Calculated properties

Cr4 Mo5 (I4/mmm) by r2SCAN -> ΔE_hull 131 meV/atom, atomization energy per atom 4.55 eV/atom, density of states at the Fermi energy 0.32 per eV per atom, Sommerfeld constant without mass enhancement 6.75 mJ/(mol K²), density ρ 8.76 g/cm^3
Au3In in which copper replaces 9 of 18 gold atoms by r2SCAN -> excess volume relative to the pure elements -6.73 %, formation energy relative to the pure elements -0.0949 eV/atom, energy with respect to the most stable combination of other phases 0.053 eV/atom
C2 Nb1 Th1 (R-3m) by PET-MAD, harmonic, at constant volume, on a structure that the potential relaxed and DFT didn't -> constant-volume heat capacity C_V at 298 K (MLIP, harmonic approximation) 81.2 J/(mol K)
Ge1 Sc2 Sn1 V2 (I4mm), double counting: fixed, bands: pbesol, kelvin: 600 by PBEsol+DMFT at 600 K with a fixed double counting -> percentage of magnetic-ion-derived states at the poorer edge of the DMFT gap E_g, reported as 0 if E_g is zero or set by a wide band 0.00 %, electronic heat capacity coefficient by DMFT 23.4 mJ/(mol K²)
Ag3 Co1 Cu2(100) surface (C2/m), 8.2-Å-thick slab by PBEsol+DMFT -> electronic specific heat coefficient 29.814 mJ/(mol K²)
Ag5 Ti1 (P4/mmm), constrained to the ZrAg5 lattice by PBEsol+DMFT -> electronic specific heat coefficient 16.278 mJ/(mol K²)
Al2 Am1 O6 Pu1 (Cm) by r2SCAN -> atomization energy per atom 6.34 eV/atom, density of states at the Fermi energy 0.37 per eV per atom, Sommerfeld constant without mass enhancement 8.7 mJ/(mol K²), density ρ 10.02 g/cm^3, E_form (SOC) -3.363 eV/atom
amorphous Zn59Si21W20 oxide by r2SCAN+rVV10 (remark: a learned potential made the glass) -> phonon entropy at 300 K 2.53 k_B per atom, zero-point energy 74.3 meV/atom
melt-quenched amorphous Sb–Te (23 at.% Sb and 77 at.% Te) by r2SCAN+rVV10 (remark: a learned potential made the glass) -> phonon entropy at 300 K 6.18 k_B per atom, zero-point energy 16.1 meV/atom
Ba1 Ni4 Sr1 Zn6 (Amm2) by PBEsol+DMFT -> electronic specific heat coefficient 15.77 mJ/(mol K²)
PtSn by r2SCAN -> excess volume relative to the pure elements -5.33 %, formation energy relative to the pure elements -129.2 kJ/mol, energy with respect to the most stable combination of other phases -24 kJ/mol, elastic modulus (E) 133 GPa, bulk modulus of elasticity 145 GPa, shear modulus 49 GPa
C3 Fe17 Ho2 (R-3m) by r2SCAN -> ΔE_hull 47 meV/atom, density of states at the Fermi energy 0.52 per eV per atom, Sommerfeld constant without mass enhancement 26.8 mJ/(mol K²), density ρ 8.01 g/cm^3, total mag. moment w/o 4f contribution 41.83 μB per formula unit
In1 Ni2 Sn1 (Ama2), external pressure of 4 GPa by PBEsol+DMFT -> electronic specific heat coefficient 4.696 mJ/(mol K²)
Ag1 Pd2 Sn2 (P-3m1) by r2SCAN -> ΔE_hull 40 meV/atom, atomization energy per atom 3.88 eV/atom, density of states at the Fermi energy 0.28 per eV per atom, Sommerfeld constant without mass enhancement 3.35 mJ/(mol K²), density ρ 9.42 g/cm^3, E_form (SOC) -0.357 eV/atom
Al2 Ca1 S4 (I422) by PET-OMAD-S (machine-learned potential) -> entropy at 298.15 K 188.86 J/(mol K)
chondrodite (Mg5Si2O8F2) by r2SCAN -> vibrational entropy at 50 K 5 J/(mol K), vibrational entropy at 100 K 36 J/(mol K), vibrational entropy at 200 K 141 J/(mol K), vibrational entropy at 298 K 243 J/(mol K), vibrational entropy at 600 K 483 J/(mol K), vibrational entropy at 1000 K 685 J/(mol K)
B3 Bi1 P2 (P3m1) by PBEsol -> lowest zone-centre optic mode frequency (negative when imaginary) 49.79 cm⁻¹, coefficient of linear expansion at 300 K averaged over the three principal axes 3.466 ppm/°C, mode-averaged Grüneisen parameter at T = 300 K 0.664, heat capacity C_p at 300 K 103.20 J/(mol K), entropy at 298.15 K 103.92 J/(mol K)
Sc2ZnSi2 (P4/mbm) by r2SCAN -> ΔE_hull 5 meV/atom, atomization energy per atom 4.48 eV/atom, density of states at the Fermi energy 0.25 per eV per atom, Sommerfeld constant without mass enhancement 2.90 mJ/(mol K²), density ρ 4.08 g/cm^3
Nb1 Pd1 Zn2(110) surface (P4/mmm), 6.1-Å-thick slab by PBEsol+DMFT -> electronic specific heat coefficient 7.688 mJ/(mol K²)
melt-quenched amorphous AlSiTiOx (Al:Si:Ti = 79:16:5) by r2SCAN+rVV10 (remark: a learned potential made the glass) -> phonon entropy at 300 K 1.60 k_B per atom, zero-point energy 92.8 meV/atom
Ca3AuGa3 (C2/m) by r2SCAN -> ΔE_hull 38 meV/atom, atomization energy per atom 3.22 eV/atom, density of states at the Fermi energy 0.67 per eV per atom, Sommerfeld constant without mass enhancement 10.99 mJ/(mol K²), density ρ 5.18 g/cm^3, E_form (SOC) -0.627 eV/atom
Cd1 Cu3 O12 Ti4 (Im-3) by r2SCAN -> vibrational entropy at 50 K 24 J/(mol K), vibrational entropy at 100 K 92 J/(mol K), vibrational entropy at 200 K 250 J/(mol K), vibrational entropy at 298 K 390 J/(mol K), vibrational entropy at 600 K 692 J/(mol K), vibrational entropy at 1000 K 936 J/(mol K)
Co1 Fe4 La2 O15 Sr3 (R-3m) by r2SCAN+U -> ΔE_hull 8 meV/atom, density of states at the Fermi energy 0.10 per eV per atom, Sommerfeld constant without mass enhancement 5.8 mJ/(mol K²), density ρ 6.11 g/cm^3
Nb2 O5 Zr1 (R-3) by PET-OMat, harmonic, at constant volume, on a structure that the potential relaxed and DFT didn't -> constant-volume heat capacity C_V at 298 K (MLIP, harmonic approximation) 156.0 J/(mol K)
HfZrTiPd4As4 (Pm) by r2SCAN -> molar heat capacity at constant volume at 50 K 86 J/(mol K), molar heat capacity at constant volume at 100 K 183 J/(mol K), molar heat capacity at constant volume at 200 K 244 J/(mol K), molar heat capacity at constant volume at 298 K 260 J/(mol K), molar heat capacity at constant volume at 600 K 271 J/(mol K), molar heat capacity at constant volume at 1000 K 273 J/(mol K)
B1 W2 (I4/m) by PBEsol+DMFT at 600 K with a fixed double counting, paramagnetic -> paramagnetic DMFT band gap 0.0 eV, mass renormalisation factor within DMFT 1.07, DMFT-calculated electronic heat capacity coefficient per f.u. 4.5 mJ/(mol K²), equal-time local moment from DMFT 1.699 μB, long-time local moment from DMFT 0.05 μB [experimental value: B1 W2 (I4/mcm): band gap = 0 eV (a metal, no gap), Sommerfeld coefficient = 5.19 mJ/(mol K²)]
Al2 Er3 (P42/mnm) by r2SCAN -> ΔE_hull 12 meV/atom, density of states at the Fermi energy 0.63 per eV per atom, Sommerfeld constant without mass enhancement 7.40 mJ/(mol K²), density ρ 7.43 g/cm^3, total mag. moment w/o 4f contribution 0.00 μB per formula unit [experimental value: Al2 Er3 (phase not stated): density = 7.339 g/cm³ (X-ray density)]
AgGe2As3 (Cc) by r2SCAN -> ΔE_hull 73 meV/atom, atomization energy per atom 3.19 eV/atom, density of states at the Fermi energy 0.05 per eV per atom, Sommerfeld constant without mass enhancement 0.72 mJ/(mol K²), density ρ 5.53 g/cm^3
Ni2 O6 Pd1 Ti1 (R3) by r2SCAN+U -> molar heat capacity at constant volume at 50 K 15 J/(mol K), molar heat capacity at constant volume at 100 K 63 J/(mol K), molar heat capacity at constant volume at 200 K 146 J/(mol K), molar heat capacity at constant volume at 298 K 189 J/(mol K), molar heat capacity at constant volume at 600 K 231 J/(mol K), molar heat capacity at constant volume at 1000 K 243 J/(mol K)
amorphous tungsten-silicon (90 at.% W and 10 at.% Si) by r2SCAN (remark: a learned potential made the glass; some cells are partly ordered) -> phonon entropy at 300 K 4.39 k_B per atom, zero-point energy 28.9 meV/atom
Al2 Hf2 Ni3 Pd1 (P-4m2) by r2SCAN -> ΔE_hull 38 meV/atom, atomization energy per atom 5.41 eV/atom, density of states at the Fermi energy 0.65 per eV per atom, Sommerfeld constant without mass enhancement 12.24 mJ/(mol K²), density ρ 9.96 g/cm^3, E_form (SOC) -0.667 eV/atom
Ni4 Rh1 Si3 Y2 (P-4m2) by r2SCAN -> ΔE_hull 100 meV/atom, atomization energy per atom 5.37 eV/atom, density of states at the Fermi energy 0.76 per eV per atom, Sommerfeld constant without mass enhancement 17.9 mJ/(mol K²), density ρ 6.66 g/cm^3